bismuth thiophosphate (P-1) was studied in HSE06, where its calculated band gap equals 2.74 eV. Within GLLB-SC, AgScBr₄ (P2/m) (under uniaxial strain of -2.4% in the [001] direction) (remark: doubtful) is found to have a m_e* of 1.54 m_0. Within r2SCAN+rVV10, WNa₂Se₄ (Pnma) is found to have a static ε_r of 7.8. Within r2SCAN, KTlO2 (R-3m) is found to have an average volume per atom of 15.7 Å³ per atom. Within PBEsol, CuIrMo₂ (P4mm) is found to have a min. optical phonon freq. at Γ (imag. as negative) of 45.59 cm-1. Within r2SCANh, cesium tellurite (P31m) is found to have a formation energy of -1.53 eV/atom. ZnHgMgTe₃ (P3m1) was studied in PBEsol, where its lattice parameter a equals 4.476 Å, its c equals 11.04 Å, its crystal density equals 5.837 g cm⁻³ and its average nearest-neighbour interatomic distance equals 2.720 Å. Within PBEsol, MgZnTe2 (R3m) is found to have a formation energy of -0.59 eV/atom. Ba3Ca2Sb3 (P63/mcm) was studied in PBE, where its largest atomic magnetic moment equals 0.07 μB, its μ_0M equals 0.04 T, its absolute DOS spin polarization at E_F equals 72 % and its E(lowest non-FM order) − E(FM) equals 42 meV per magnetic atom. Within r2SCAN, SnNa₄Se₄ (P-42₁c) is found to have a shear modulus of 9.9 GPa and an elastic modulus (E) of 26 GPa. Within PBE, GeSi14C (P3m1) (+0.8% uniaxial strain along [11-20]) is found to have a calculated band gap of 0.00 eV. Within an independent-particle absorption spectrum (r2SCAN+rVV10, shifted to HSE06's gap), KGe3TaO9 (P-6c2) (gap: HSE06, wavelength: 589, thickness: 500) is found to have a calculated absorption onset offset E_onset − E_g of 0.33 eV, a 589 nm refractive index of 1.74 and an optical anisotropy Δn (589 nm) of 0.034. CuCaP (P6₃/mmc) was studied in PBEsol, where its formation energy equals -0.90 eV/atom. ordered Zr₀.₅Ti₀.₅SeTe (P2/m) ((001) biaxial strain, ε_∥ = -2.4%, ε_⊥ = 0) was studied in LDA, where its mean density of states in a window of roughly ±0.2 eV centred on E_F equals 0.321 states/eV per atom, its elastic strain energy equals 9.939 meV per atom and its mean biaxial stress (tension positive) equals -2.879 GPa. PtSrP₂ (P2/m) was studied in PET-OMAD, Reuss's bound at 300 K (on a structure that the potential relaxed and DFT didn't), where its MLFF Reuss bound on the bulk modulus at T = 300 K equals 63 GPa. Within r2SCAN, CuMn₂LiAs₂ (P4/nmm) is found to have an average volume per atom of 17.1 Å³ per atom. Within r2SCAN, Y₂LuAs₃ (P-3m1) is found to have a shear modulus of 60 GPa and an elastic modulus (E) of 144 GPa. PbIrPAs (P3m1) (+2% biaxial strain in the (0001) plane, other dimensions held) was studied in r2SCAN, where its mean density of states in a window of roughly ±0.2 eV centred on E_F equals 0.398 states/eV per atom, its average band velocity magnitude at E_F equals 6.473 10⁵ m/s, its elastic strain energy equals 10.41 meV per atom and its mean biaxial stress (tension positive) equals 3.266 GPa. Al₄Ga₅Pd₂Th₃ (Immm) was studied in r2SCAN, where its total magnetic moment per atom equals 0.00 Bohr magnetons per atom. Li₂SiCl₆ (Fm-3m) was studied in r2SCAN, where its average volume per atom equals 22.5 Å³ per atom. Within PET-OMAD-S (machine-learned potential), ordered CdS₀.₅Se₀.₅ (P3m1) is found to have an average volume per atom of 26.4 Å³ per atom. V₄BaNa₂N₈ (I4/mmm) was studied in r2SCAN, where its formation energy equals -1.01 eV/atom. beta-quartz-type beryllium fluoride was studied in PBEsol, where its calculated band gap equals 8.13 eV. Ca2ZnP2 (I4/mmm) was studied in PBEsol+D3, where its c11 equals 96.22 GPa, its c12 equals 40.58 GPa, its c13 equals 6.94 GPa, its c33 equals 111.5 GPa and its c44 equals -41.67 GPa. BaIBr (Pnma) was studied in HSE06, where its calculated direct band gap equals 4.50 eV and its crystal density equals 5.02 g cm⁻³. When it is measured, the optical gap is 5.35 eV (exciton peak in VUV luminescence excitation spectrum). When BaIBr (Pnma) is measured, the density is 5.2 g/cm³ (single crystal, Eu-doped). Within r2SCAN+U, vanadium(III) fluoride (I4₁32) is found to have a total magnetic moment per atom of 0.50 Bohr magnetons per atom. AlV2O4 (I41/amd) was studied in r2SCAN+U, where its crystal density equals 4.53 g cm⁻³, its energy relative to the most stable decomposition products equals -46 meV per atom and its DOS(E_F) equals 0.12 per eV per atom. NaLi2As (Fm-3m) was studied in PET-OMat-S (machine-learned potential), where its min. optical phonon freq. at Γ (imag. as negative) equals 145.8 cm-1. zinc-blende GaAs (F-43m) (+2.4% uniaxial strain along [110]) was studied in r2SCAN, where its elastic strain energy equals 4.651 meV per atom and its uniaxial stress (tension positive) equals 2.682 GPa. Within PBE0, barium hexafluorohafnate (R-3) is found to have a total magnetic moment per atom of 0.00 Bohr magnetons per atom. Within PBE0, CdZnSe2 (P-4m2) is found to have a calculated direct band gap of 2.286 eV. In experiments on CdZnSe2 (alloy, F-43m), the band gap is 2.1 eV (experimental value quoted from Adachi's 2009 compilation). Within PET-MAD-S 1.6 (machine-learned potential), tetragonal rutile tin dioxide is found to have an average κ_L at 300 K of 43.28 W/mK, a lattice thermal conductivity κ_⊥ (normal to c) at 300 K of 36.08 W/mK, a phonon thermal conductivity along the c-axis at 300 K of 57.69 W/mK and an isotopically pure lattice thermal conductivity κ_pure at 300 K, averaged over x, y and z of 45.91 W/mK. Experimentally, it has a thermal conductivity of 30.3 W/(m K) (ceramic, 311 K, 98% SnO2, bulk density 6.62 g/cm3), a thermal conductivity of 55 W/(m K) (rutile, in the basal plane) and a thermal conductivity of 51.4 W/(m K) (tetragonal, single crystal, along c, 298 K, laser flash).